DFT results

r2SCAN meta-GGA gives L12 Pt$_{3}$Cr in Pm$\bar{3}$m a spin moment of chromium of 3.25 μ_B and a spin moment of platinum of 0.00 μ_B. In the lab, Pt3Cr (Pm-3m) shows an ordered moment of 2.88 μB (for Cr, polarized neutron diffraction) and an ordered moment of 0.27 μB (Cu3Au type, for Pt, ordered state).